r²SCAN+rVV10 run on monoclinic BiSe₂ [No. 12] (remark: without LO-TO splitting) finished: highest phonon wavenumber at q = 0 (without LO–TO splitting) = 266 1/cm
r²SCAN run on In3AlAs2Sb2 [P3m1], +1% uniaxial strain along [0001] (remark: without LO-TO splitting) finished: highest phonon wavenumber at q = 0 (without LO–TO splitting) = 333 1/cm
PET-OMat-S (machine-learned potential) run on hexagonal Ru₆HfGe₄ [No. 187] (remark: without LO-TO splitting) finished: highest phonon wavenumber at q = 0 (without LO–TO splitting) = 306 1/cm
PBEsol run on hexagonal ScAgO₂ [No. 194], -1% biaxial strain in the (0001) plane (remark: without LO-TO splitting) finished: highest phonon wavenumber at q = 0 (without LO–TO splitting) = 676 1/cm
r²SCAN run on monoclinic CdSnSiO₅ [No. 15], at 16 GPa (remark: without LO-TO splitting) finished: highest phonon wavenumber at q = 0 (without LO–TO splitting) = 1029 1/cm
r²SCAN+D3(BJ) run on monoclinic LuHOSe [No. 11] (remark: without LO-TO splitting) finished: highest phonon wavenumber at q = 0 (without LO–TO splitting) = 3624 1/cm
PET-OMAD-S (machine-learned potential) run on tetragonal BeCdGe₂P₄ [No. 82] (remark: without LO-TO splitting) finished: highest phonon wavenumber at q = 0 (without LO–TO splitting) = 540 1/cm
PBEsol run on orthorhombic VWAuPt [No. 47] (remark: without LO-TO splitting) finished: highest phonon wavenumber at q = 0 (without LO–TO splitting) = 221 1/cm
r²SCAN run on alpha-SnS [Pnma], +3% biaxial strain in the (001) plane, other dimensions held (remark: without LO-TO splitting) finished: highest phonon wavenumber at q = 0 (without LO–TO splitting) = 298 1/cm
MACE-MPA-0 (machine-learned potential) run on monoclinic Be₂Sn₂BiSb₃ [No. 5] (remark: without LO-TO splitting) finished: highest phonon wavenumber at q = 0 (without LO–TO splitting) = 458 1/cm
LDA run on ICl [P21/c] (remark: without LO-TO splitting) finished: highest phonon wavenumber at q = 0 (without LO–TO splitting) = 298 1/cm
r²SCAN run on tetragonal SrCu₂As₂ [No. 139] (remark: has imaginary modes; without LO-TO splitting) finished: highest phonon wavenumber at q = 0 (without LO–TO splitting) = 190 1/cm
PET-OMat-S (machine-learned potential) run on BaMgAu2As2 [P-3m1] (remark: without LO-TO splitting) finished: highest phonon wavenumber at q = 0 (without LO–TO splitting) = 197 1/cm
MACE-MPA-0 (machine-learned potential) run on 2H-CuAlO₂ [No. 194], +0.8% biaxial strain in the (10-10) plane (remark: without LO-TO splitting) finished: highest phonon wavenumber at q = 0 (without LO–TO splitting) = 736 1/cm; vs experimental value: unstrained CuAlO2 (delafossite, R-3m): highest zone-centre phonon 767 cm⁻¹ (powder, Raman spectroscopy)
r²SCAN run on La3Ga2AlO9 [P-3m1] (remark: has imaginary modes; without LO-TO splitting) finished: highest phonon wavenumber at q = 0 (without LO–TO splitting) = 791 1/cm
PET-OMAD-S (machine-learned potential) run on tetragonal RuPt [No. 123] (remark: without LO-TO splitting) finished: highest phonon wavenumber at q = 0 (without LO–TO splitting) = 206 1/cm
PET-OMAD-S (machine-learned potential) run on VIr2Rh [P4/mmm], -2% biaxial strain in the (110) plane (remark: without LO-TO splitting) finished: highest phonon wavenumber at q = 0 (without LO–TO splitting) = 251 1/cm
r²SCAN+rVV10 run on CdSiSb2 [I-42d] (remark: without LO-TO splitting) finished: highest phonon wavenumber at q = 0 (without LO–TO splitting) = 338 1/cm
PBEsol run on Rb2MgCdAs2 [P-4m2] (remark: without LO-TO splitting) finished: highest phonon wavenumber at q = 0 (without LO–TO splitting) = 254 1/cm
PET-OMAD-S (machine-learned potential) run on cubic perovskite CsCdCl₃ (remark: without LO-TO splitting) finished: highest phonon wavenumber at q = 0 (without LO–TO splitting) = 234 1/cm
r²SCAN run on tetragonal Cs₃Ta(O₂)₄ [No. 121] (remark: without LO-TO splitting) finished: highest phonon wavenumber at q = 0 (without LO–TO splitting) = 898 1/cm; vs experimental value: highest zone-centre phonon 830 cm⁻¹ (powder, room-temperature Raman)
PBEsol run on orthorhombic HfRu₂TiO₈ [No. 35] (remark: without LO-TO splitting) finished: highest phonon wavenumber at q = 0 (without LO–TO splitting) = 735 1/cm
PBEsol run on orthorhombic SiS₂ [No. 58] (remark: without LO-TO splitting) finished: highest phonon wavenumber at q = 0 (without LO–TO splitting) = 507 1/cm; vs experimental value: SiS2 (bulk chain structure of edge-sharing tetrahedra, Ibam): highest zone-centre phonon 630 cm⁻¹ (Raman)
r²SCAN+U run on tetragonal NiAl₂O₄ [No. 91] (remark: without LO-TO splitting) finished: highest phonon wavenumber at q = 0 (without LO–TO splitting) = 801 1/cm; vs experimental value: NiAl2O4 (alloy, Fd-3m): highest zone-centre phonon 748 cm⁻¹ (nanostructure, Raman)